formula, space group, case, theory, mean atomic volume [Å³/atom], experiment
SrC2, Pa-3, -, r²SCAN+rVV10, 19, SrC2 (I4/mmm): volume = 19.09 Å³/atom (diffraction)
Au2Cu2SnSb, I4mm, +2% biaxial strain parallel to (001), r2SCAN meta-GGA, 19, -
Sr5Zr3F22, P21212, -, r2SCAN meta-GGA, 14, volume = 13.49 Å³/atom (diffraction)
Sc4SbS2, Cmcm, -1.5% biaxial strain in the (001) plane, PET-OMAD-S (machine-learned potential), 19, -